Simulation summary

[SevenNet-0 (machine-learned potential)] cubic Ag2O (Pn-3m), at 3 GPa: volume = 18 Å³ per atom; vs experimental value: Ag2O (Pn-3m) at ambient pressure: volume = 17.98 Å³/atom (diffraction)
[optB86b-vdW] tetragonal BaCu₂Se₂ (I4/mmm): volume = 21 Å³ per atom; vs experimental value: volume = 21.52 Å³/atom (diffraction)
[DFT-PBEsol] tetragonal AlBN₂ (P4̄m2): volume = 8 Å³ per atom
[PET-OMAD-S (machine-learned potential)] MgAgAs-type LuPtSb: volume = 22 Å³ per atom
[PET-MAD-S 1.6 (machine-learned potential)] rhombohedral Al₄P₃As (R3m): volume = 21 Å³ per atom
[r2SCAN+U] AgCoF5 (C2/c): volume = 14 Å³ per atom; vs experimental value: volume = 13.41 Å³/atom (293 K, diffraction)
[DFT-r2SCAN] trigonal Eu₂GaGe₃ (P3̄m1): volume = 23 Å³ per atom
[r2SCAN+rVV10] tetragonal Cs₃Ca₂H₄F₃ (I4/mmm): volume = 20 Å³ per atom
[DFT-r2SCAN] tetragonal CeMg₂Hg (P4/nmm): volume = 25 Å³ per atom
[SevenNet-0 (machine-learned potential)] cubic GdScFe₄ (F4̄3m): volume = 15 Å³ per atom
[vdW-DF3-opt2] monoclinic Tl₃SCl (C2/m): volume = 30 Å³ per atom
[DFT-HSE06] triclinic TmWO₄Cl (P1̄): volume = 17 Å³ per atom
[DFT-r2SCAN] tetragonal CsBr₂F (P4/mmm), (001) biaxial strain, ε = +3%: volume = 35 Å³ per atom
[optB86b-vdW] tetragonal LaOCl: volume = 19 Å³ per atom; vs experimental value: volume = 19.47 Å³/atom (293 K, diffraction)
[DFT (LDA)] cubic K3Bi (Fm-3m), at 1.5 GPa: volume = 33 Å³ per atom; vs experimental value: K3Bi (P63/mmc) at ambient pressure: volume = 45.17 Å³/atom (diffraction)
[DFT-PBE] orthorhombic ZnO (Cmc2₁): volume = 12 Å³ per atom; vs experimental value: ZnO (P63mc): volume = 11.90 Å³/atom (293 K, diffraction)
[DFT-r2SCAN] rhombohedral LiMnF₃ (R3): volume = 11 Å³ per atom
[DFT-PBEsol] rhombohedral LaAlO₃ (R3̄c), (0001) biaxial strain, ε = -1%: volume = 11 Å³ per atom; vs experimental value: unstrained LaAlO3 (R-3c): volume = 10.85 Å³/atom (diffraction)
[r2SCAN+U] monoclinic LiCo₂O₄ (P2/m): volume = 9 Å³ per atom
[DFT-r2SCAN] orthorhombic Hf₂MnFe₂Ga (Cmcm): volume = 15 Å³ per atom
[DFT-r2SCAN] hexagonal Tl₃PO₄ (P6₃): volume = 20 Å³ per atom
[DFT (LDA)] pyrite-type PtSb2 (Pa-3): volume = 22 Å³ per atom; vs experimental value: volume = 22.28 Å³/atom (diffraction)
[DFT-r2SCAN] tetragonal ScCrH₄ (P4/mmm): volume = 8 Å³ per atom
[DFT-r2SCAN] LiLuO2 (Pnma): volume = 12 Å³ per atom
[PET-OMat-S (machine-learned potential)] rhombohedral HgZnS₂ (R3m), (0001) biaxial strain, ε = +1%: volume = 24 Å³ per atom
[r2SCAN+rVV10] rhombohedral Sc₂MoO₆ (R3): volume = 12 Å³ per atom
[r2SCAN+D4] orthorhombic Si₂SbH (Pnma): volume = 21 Å³ per atom
[SevenNet-l3i5 (machine-learned potential)] cubic HfPtSi (F4̄3m), (111) biaxial strain, ε = +1.5%: volume = 19 Å³ per atom; vs experimental value: unstrained HfPtSi (Pnma): volume = 15.91 Å³/atom (diffraction)
[vdW-DF-C09] InTe (Fm-3m), -1% biaxial strain in the (111) plane: volume = 30 Å³ per atom; vs experimental value: unstrained InTe (Fm-3m): volume = 29.22 Å³/atom (diffraction)
[DFT-PBEsol] tetragonal MgZnTe₂ (P4̄m2), (001) biaxial strain, ε = +0.5%: volume = 31 Å³ per atom
[DFT-r2SCAN] rhombohedral AgReF₆ (R3̄): volume = 15 Å³ per atom
[EAM (force field)] cubic NiAg₂Al (F4̄3m): volume = 16 Å³ per atom